Simulation summary

- reidite (ZrSiO4) [I41/a]: DFT (r2SCAN) (remark: without LO-TO splitting) maximum zone-center phonon frequency (no LO-TO splitting) 890 cm-1; vs experiment: highest zone-centre phonon = 887 cm⁻¹ (298 K, Raman)
- OsO2 [P42/mnm], +2% biaxial strain in the (001) plane: DFT (r2SCAN) (remark: without LO-TO splitting) maximum zone-center phonon frequency (no LO-TO splitting) 673 cm-1; vs experiment: unstrained OsO2 (P42/mnm): highest zone-centre phonon = 725 cm⁻¹ (single crystal, 295 K, Raman)
- akimotoite (MgSiO3) [R-3]: DFT (PBEsol) (remark: without LO-TO splitting) maximum zone-center phonon frequency (no LO-TO splitting) 776 cm-1; vs experiment: highest zone-centre phonon = 802 cm⁻¹ (powder, 293 K, Raman spectroscopy)
- trigonal AlWCN [P3m1, trigonal]: PET-MAD-S 1.6 (machine-learned potential) (remark: without LO-TO splitting) maximum zone-center phonon frequency (no LO-TO splitting) 738 cm-1
- vacancy-ordered double perovskite rubidium hexachlorostannate: DFT (PBEsol) (remark: without LO-TO splitting) maximum zone-center phonon frequency (no LO-TO splitting) 302 cm-1; vs experiment: highest zone-centre phonon = 318 cm⁻¹ (at room temperature, by Raman spectroscopy, on small crystals)
- CsCl-type YCu: DFT (r2SCAN) (remark: without LO-TO splitting) maximum zone-center phonon frequency (no LO-TO splitting) 145 cm-1
- cubic rubidium bromide [Fm$\bar{3}$m, cubic], using the KBr cell parameters: DFT (r2SCAN) (remark: without LO-TO splitting) maximum zone-center phonon frequency (no LO-TO splitting) 120 cm-1; vs experiment: RbBr (Fm-3m): highest zone-centre phonon = 88 cm⁻¹ (film, far-infrared transmission)
- trigonal SrGaSnH [P3m1, trigonal]: PET-OMAD-S (machine-learned potential) (remark: without LO-TO splitting) maximum zone-center phonon frequency (no LO-TO splitting) 1172 cm-1
- hcp cadmium metal: DFT (PBEsol) (remark: without LO-TO splitting) maximum zone-center phonon frequency (no LO-TO splitting) 104 cm-1
- delafossite ScCuO$_{2}$ [R$\bar{3}$m, rhombohedral], at 7.5 GPa: DFT (PBEsol) (remark: without LO-TO splitting) maximum zone-center phonon frequency (no LO-TO splitting) 731 cm-1
- monoclinic monocalcium aluminate [P2$_{1}$/c, monoclinic]: DFT (r2SCAN) (remark: without LO-TO splitting) maximum zone-center phonon frequency (no LO-TO splitting) 893 cm-1
- wurtzite BeTe [P63mc]: DFT (PBEsol) (remark: without LO-TO splitting) maximum zone-center phonon frequency (no LO-TO splitting) 511 cm-1; vs experiment: BeTe (F-43m): highest zone-centre phonon = 461 cm⁻¹ (film, Raman scattering)
- orthorhombic potassium chlorite [Cmcm, orthorhombic]: DFT (r2SCAN) (remark: without LO-TO splitting) maximum zone-center phonon frequency (no LO-TO splitting) 827 cm-1
- pyrite-type MgSe$_{2}$: DFT (PBEsol) (remark: without LO-TO splitting) maximum zone-center phonon frequency (no LO-TO splitting) 266 cm-1
- AlB2-type ScB2 [P6/mmm]: DFT (PBE) (remark: without LO-TO splitting) maximum zone-center phonon frequency (no LO-TO splitting) 743 cm-1
- cubic CaPb$_{3}$ [Pm$\bar{3}$m, cubic], using the LaPb$_{3}$ cell parameters: PBE+D3(BJ) (remark: without LO-TO splitting) maximum zone-center phonon frequency (no LO-TO splitting) 151 cm-1
- monoclinic La$_{2}$O(IO$_{3}$)(IO$_{4}$) [Pc, monoclinic]: r2SCAN+rVV10 (remark: without LO-TO splitting) maximum zone-center phonon frequency (no LO-TO splitting) 811 cm-1
- tetragonal ordered W$_{0.5}$Mo$_{0.5}$GeSi [P4mm, tetragonal]: MACE-MPA-0 (machine-learned potential) (remark: without LO-TO splitting) maximum zone-center phonon frequency (no LO-TO splitting) 316 cm-1
- orthorhombic titanium monosilicide [Cmmm, orthorhombic], at 2.5 GPa: DFT-LDA (remark: without LO-TO splitting) maximum zone-center phonon frequency (no LO-TO splitting) 380 cm-1
- monoclinic SnGeS$_{3}$ [Cc, monoclinic]: r2SCAN+rVV10 (remark: without LO-TO splitting) maximum zone-center phonon frequency (no LO-TO splitting) 429 cm-1; vs experiment: SnGeS3 (P21/c): highest zone-centre phonon = 432 cm⁻¹ (single crystal, 4.2 K, unpolarised Raman scattering)
- marcasite-type iron diselenide, (100) plane strained biaxially by -2.4%: DFT (PBEsol) (remark: without LO-TO splitting) maximum zone-center phonon frequency (no LO-TO splitting) 347 cm-1
- cubic lanthanum dihydride: DFT-LDA (remark: without LO-TO splitting) maximum zone-center phonon frequency (no LO-TO splitting) 981 cm-1
- monoclinic Mo$_{2}$O$_{6}$·H$_{2}$O [P2$_{1}$, monoclinic]: r2SCAN+rVV10 (remark: without LO-TO splitting) maximum zone-center phonon frequency (no LO-TO splitting) 3633 cm-1
- hexagonal rhodium monotelluride [P6$_{3}$/mmc, hexagonal]: PET-OMAD-S (machine-learned potential) (remark: without LO-TO splitting) maximum zone-center phonon frequency (no LO-TO splitting) 206 cm-1